Experimental results

[lab-measured] AuCd (β1 (B2), Pm-3m, Z = 1, stable above 60-80 °C): conventional cell volume = 37 Å³
[lab-measured] Na2SO4 (Cmcm, Z = 4, diffraction): conventional cell volume = 348 Å³
[lab-measured] K2ReCl6 (K2PtCl6 type, Fm-3m, 36 atoms per cell): conventional cell volume = 953 Å³
[lab-measured] Sr2MnWO6 (cubic, (NH4)3FeF6 type, Fm-3m, Z = 4): conventional cell volume = 514 Å³
[lab-measured] Ca3Al2Si3O12 (Ia-3d, 160 atoms per cell, 293 K, diffraction): conventional cell volume = 1660 Å³
[lab-measured] SrSi6N8 (Imm2, Z = 2, single crystal, single-crystal X-ray diffraction): conventional cell volume = 349 Å³
[lab-measured] Pd3As (Ni3P type, I-4, Z = 8): conventional cell volume = 477 Å³
[lab-measured] SrCaSn (Pnma, 12 atoms per cell, single crystal, single-crystal X-ray diffraction): conventional cell volume = 422 Å³
[lab-measured] C20H14MnO10 (P-1, 45 atoms per cell, 293 K, diffraction): conventional cell volume = 446 Å³
[lab-measured] In6WO12 (R-3, hexagonal axes, Z = 3, diffraction): conventional cell volume = 694 Å³
[lab-measured] BeTe (F-43m, 8 atoms per cell): conventional cell volume = 177 Å³
[lab-measured] Na2Tl2B10O17 (C2/c, Z = 4, diffraction): conventional cell volume = 1470 Å³